DFT results

Q: What does r2SCAN give for MgWO2(O2)2 (C2, #5)?
A: The volume is 19.6 Å³/atom.

Q: What does PET-OMAD-S (machine-learned potential) give for Zn3NSb (Pm-3m, #221)?
A: The volume is 15.0 Å³/atom.

Task: estimate the r2SCAN+U result for V7O8 (P-1, #2).
Answer: volume 10.3 Å³/atom

Task: estimate the PBE+D3(BJ) result for ordered AlAs0.5Sb0.5 (P-4m2, #115) (+0.75% equibiaxial strain in (001)).
Answer: volume 26.0 Å³/atom

Task: estimate the r2SCAN result for MgGe2F6 (C2/c, #15).
Answer: volume 19.5 Å³/atom

Q: What does PBE give for TlTaB2O6 (Pmn21, #31)?
A: The volume is 14.6 Å³/atom.

Task: estimate the r2SCAN+rVV10 result for AgTi3S6 (R-3, #148).
Answer: volume 19.1 Å³/atom

As measured, unstrained BaTe (Fm-3m) has a volume of 42.62 Å³/atom (diffraction).
Q: What does MACE-MPA-0 (machine-learned potential) give for rock-salt BaTe (Fm-3m) (-1.5% uniaxial strain along [110])?
A: The volume is 44.1 Å³/atom.

Q: What does PET-OMat-S (machine-learned potential) give for NbRuRhAl (P4mm, #99)?
A: The volume is 14.9 Å³/atom.

Q: What does r2SCAN+rVV10 give for LiLu2Al3C4 (Pm, #6)?
A: The volume is 12.0 Å³/atom.

Q: What does LDA give for D022 TiAl3 (I4/mmm, #139) (+1.6% axial strain in the [001] direction)?
A: The volume is 15.2 Å³/atom.

Task: estimate the r2SCAN result for Tl2PtBr4 (P4/mmm, #123).
Answer: volume 34.8 Å³/atom

Task: estimate the EAM (force field) result for TiMo (Pm-3m).
Answer: volume 16.4 Å³/atom

In experiments on CsCuO (Cmcm), the volume is 25.60 Å³/atom (diffraction).
Task: estimate the rev-vdW-DF2 result for CsCuO (Cmcm, #63).
Answer: volume 25.9 Å³/atom

In the lab, Mg2Sn (Fm-3m) shows a volume of 25.80 Å³/atom (diffraction).
Task: estimate the PBEsol result for Ni2In-type Mg2Sn.
Answer: volume 22.4 Å³/atom

Task: estimate the r2SCAN result for GaAl2PSb2 (P3m1).
Answer: volume 26.0 Å³/atom

Q: What does r2SCAN+rVV10 give for Zr4HCl4 (R3m, #160)?
A: The volume is 20.2 Å³/atom.

Experiment gives unstrained SrCl2 (Fm-3m) a volume of 28.30 Å³/atom (diffraction).
Q: What does PET-MAD-S 1.6 (machine-learned potential) give for fluorite-type SrCl2 (Fm-3m) (-0.5% biaxial strain in the (110) plane)?
A: The volume is 28.3 Å³/atom.

Task: estimate the r2SCAN result for CaYPd2 (Fm-3m).
Answer: volume 21.3 Å³/atom

In the lab, ReSi (P213) shows a volume of 13.61 Å³/atom (diffraction).
Task: estimate the LDA result for FeSi-type ReSi.
Answer: volume 13.3 Å³/atom

Task: estimate the r2SCAN result for Li4ZnS3 (Imm2, #44).
Answer: volume 17.0 Å³/atom

Task: estimate the PBEsol result for tetragonal BaC2.
Answer: volume 22.2 Å³/atom

Task: estimate the PBE result for Nb2AlC MAX phase (P63/mmc, #194).
Answer: volume 14.6 Å³/atom

In the lab, LiZnN (F-43m) shows a volume of 9.67 Å³/atom (diffraction).
Task: estimate the r2SCANh result for LiZnN (F-43m, #216).
Answer: volume 9.5 Å³/atom

In experiments on K3Bi (P63/mmc), the volume is 45.17 Å³/atom (diffraction).
Task: estimate the WC result for cubic K3Bi (Fm-3m).
Answer: volume 38.6 Å³/atom

In the lab, AgCd (Pm-3m) at ambient pressure shows a volume of 18.46 Å³/atom (diffraction).
Q: What does r2SCAN give for B2 AgCd (P = 6 GPa)?
A: The volume is 17.6 Å³/atom.

Task: estimate the PBEsol result for ordered Cd0.75Zn0.25S (P-4m2, #115).
Answer: volume 23.3 Å³/atom

Experimentally, PbNb2O6 (R3m) has a volume of 13.62 Å³/atom (diffraction).
Q: What does r2SCAN+rVV10 give for PbNb2O6 (P-31m, #162)?
A: The volume is 14.3 Å³/atom.

Task: estimate the r2SCAN+D4 result for 1T-HfSe2 (P-3m1, #164).
Answer: volume 25.7 Å³/atom

Task: estimate the r2SCAN+rVV10 result for CaPbSb2Br4 (P21/m, #11).
Answer: volume 34.2 Å³/atom

Q: What does r2SCAN give for Sr3MnN3 (P63/m)?
A: The volume is 19.0 Å³/atom.

Experiment gives YGa2 (P6/mmm) at ambient pressure a volume of 21.10 Å³/atom (diffraction).
Task: estimate the r2SCAN+SOC result for YGa2 (P6/mmm) (at 1 GPa).
Answer: volume 20.6 Å³/atom